Calculated properties

Ca₃Th₂HfP₆ [C2/m] / r²SCAN / effective mass of electrons along the crystallographic b axis: 0.24 m_e / electron mass 11° off the [101] direction: 0.25 m_e / electron mass 11° off the [101̄] direction: 0.33 m_e
Ag₂InGaSe₄ [I4̄2m] / HSE / calculated band gap: 0.82 eV; vs experiment: AgGa0.5In0.5Se2 (alloy, I-42d): band gap = 1.4 eV (optical transmission edge)
LiSrN [P4₂/mmc] / HSE06+SOC / intrinsic thermopower at 600 K with a scattering rate proportional to the density of states: -967 μV/K / intrinsic thermopower at 900 K with a scattering rate proportional to the density of states: -652 μV/K
ZnMo₆Te₆ [C2] / r²SCAN+rVV10 / number of 3d electrons per zinc atom in filled states: 10 / DOS-weighted average of E − EF over occupied Zn 3d states: -8.25 eV / number of 4d electrons per molybdenum atom in filled states: 5.2 / DOS-weighted average of E − EF over occupied Mo 4d states: -3.08 eV / number of 5s electrons per tellurium atom in filled states: 1.8 / DOS-weighted average of E − EF over occupied Te 5s states: -11.96 eV